First-principles data

β1-AlCu3 was studied in PBE, where its DOS near E_F (about ±0.2 eV) equals 0.273 states/eV per atom and its mean carrier speed at the Fermi energy equals 11.73 10⁵ m/s.

Within PBEsol, the (100) facet of Al6Co2RhRu3 (P2/m) (d_slab = 18.6 Å) is found to have a DOS near E_F (about ±0.2 eV) of 0.653 states/eV per atom.

Within optB88-vdW, LaAlGe (I41md) (remark: doubtful) is found to have a DOS near E_F (about ±0.2 eV) of 0.256 states/eV per atom.

Within PBEsol, MoSb (P-6m2) is found to have a DOS near E_F (about ±0.2 eV) of 0.477 states/eV per atom, a mean carrier speed at the Fermi energy of 5.312 10⁵ m/s, an arithmetic mean of the Voigt and Reuss shear moduli of 79.67 GPa, a Hill-averaged Young's modulus of 204.3 GPa, an elastic constant C11 of 204.8 GPa and an elastic constant C12 of 93.67 GPa.

Within WC, AsTi (P63/mmc) (in the unit cell of TiS) is found to have a DOS near E_F (about ±0.2 eV) of 1.018 states/eV per atom and a mean carrier speed at the Fermi energy of 3.162 10⁵ m/s.

Within r2SCAN, B2Ti (P6/mmm) (in the unit cell of MgB2) is found to have a DOS near E_F (about ±0.2 eV) of 0.133 states/eV per atom.

Within PBEsol, In3La (Pm-3m) is found to have a DOS near E_F (about ±0.2 eV) of 0.527 states/eV per atom, an orientationally averaged unscreened plasma frequency of 5.823 eV and a ρ_0λ averaged over transport directions of 11.75 10⁻¹⁶ Ω m².

Within revTPSS, AsCHfTi (P3m1) is found to have a DOS near E_F (about ±0.2 eV) of 0.735 states/eV per atom and a mean carrier speed at the Fermi energy of 2.927 10⁵ m/s.

Within r2SCAN, CaC2-type C2Y is found to have a DOS near E_F (about ±0.2 eV) of 0.240 states/eV per atom, a mean carrier speed at the Fermi energy of 9.819 10⁵ m/s, an orientationally averaged unscreened plasma frequency of 7.151 eV, an ω_p (basal plane) of 6.578 eV, a bare c-axis plasma frequency ω_p,c of 8.178 eV and a ρ_0λ averaged over transport directions of 10.29 10⁻¹⁶ Ω m².

hcp Li (P63/mmc) was studied in r2SCAN, where its DOS near E_F (about ±0.2 eV) equals 0.452 states/eV per atom and its mean carrier speed at the Fermi energy equals 8.432 10⁵ m/s.

Within PBE, AlCo2W (P4/mmm) is found to have a DOS near E_F (about ±0.2 eV) of 0.446 states/eV per atom and a mean carrier speed at the Fermi energy of 3.927 10⁵ m/s.

Within r2SCAN, Nb2VN3 (P-6m2) is found to have a DOS near E_F (about ±0.2 eV) of 0.107 states/eV per atom.

hexagonal close-packed Os was studied in r²SCAN+rVV10, where its DOS near E_F (about ±0.2 eV) equals 0.566 states/eV per atom, its mean carrier speed at the Fermi energy equals 8.173 10⁵ m/s, its arithmetic mean of the Voigt and Reuss shear moduli equals 279.4 GPa, its Hill-averaged Young's modulus equals 693.0 GPa, its elastic constant C11 equals 799.4 GPa and its elastic constant C12 equals 256.1 GPa. Experimentally, it has a shear modulus of 275.2 GPa (single crystal, Hill average of measured single-crystal constants), a Young's modulus of 675.2 GPa (single crystal, Hill average of measured single-crystal constants), a C11 of 749.5 GPa (single crystal, 300 K) and a C12 of 229.9 GPa (single crystal, 300 K).

Within PBE, MoSi2-type Ni2Ta (+1% axial strain in the [110] direction) is found to have a DOS near E_F (about ±0.2 eV) of 0.434 states/eV per atom and a mean carrier speed at the Fermi energy of 4.198 10⁵ m/s.

Within r2SCAN, B1 AsSc (external pressure of 5 GPa) is found to have a DOS near E_F (about ±0.2 eV) of 0.110 states/eV per atom.

Within PBEsol, CaN2Sr2 (I4/mmm) is found to have a DOS near E_F (about ±0.2 eV) of 0.667 states/eV per atom.